First-principles data

Compound	Space group	System	Method	Average volume per atom [Å³/atom]	experimental value
La2TiPdAs2O2	P-4m2	-	DFT-r2SCAN	19	-
CaBi2O4	C2/m	-	r²SCAN+rVV10	17	-
Fe₂VSe₄	#12	-	r²SCAN+rVV10	19	-
CdHgTe2	P4/mmm	3 + 3 superlattice	AM05	27	-
Yb₂ZnSe₄	#227	-	r²SCAN+rVV10	26	-
tungsten(VI) oxide	#62	-	DFT-HSE06	14	WO3 (P21/c): volume 13.24 Å³/atom (diffraction)
Fe₂TeS₆	#136	-	DFT-r2SCAN	20	-
CaLa₂Ga₃	#123	uniaxially strained by -2.4% along [001]	DFT-HSE06	26	-
lithium lanthanum tetraphosphate	#15	-	DFT-r2SCAN	13	volume 12.50 Å³/atom (298 K, diffraction)
Rb2SnS3	P-1	-	r²SCAN+rVV10	32	-
PtCo3Al4	P4/mmm	-0.75% uniaxial strain along [110]	DFT-r2SCAN	12	-
CH₃N₃O₂S	#2	uniaxially strained by +1% along [001]	r²SCAN+D3(BJ)	11	unstrained CH3N3O2S (P-1): volume 11.45 Å³/atom (120 K, diffraction)
RbLiCN₂	#13	-	DFT-r2SCAN	15	-
Ag₅Hg₄P₈Cl₅	#12	-	r²SCAN+rVV10	22	-
NiCuSn	#74	external pressure of 4.5 GPa	HISS	14	-
Zr₂CoGe₂	#12	-	DFT-r2SCAN	17	-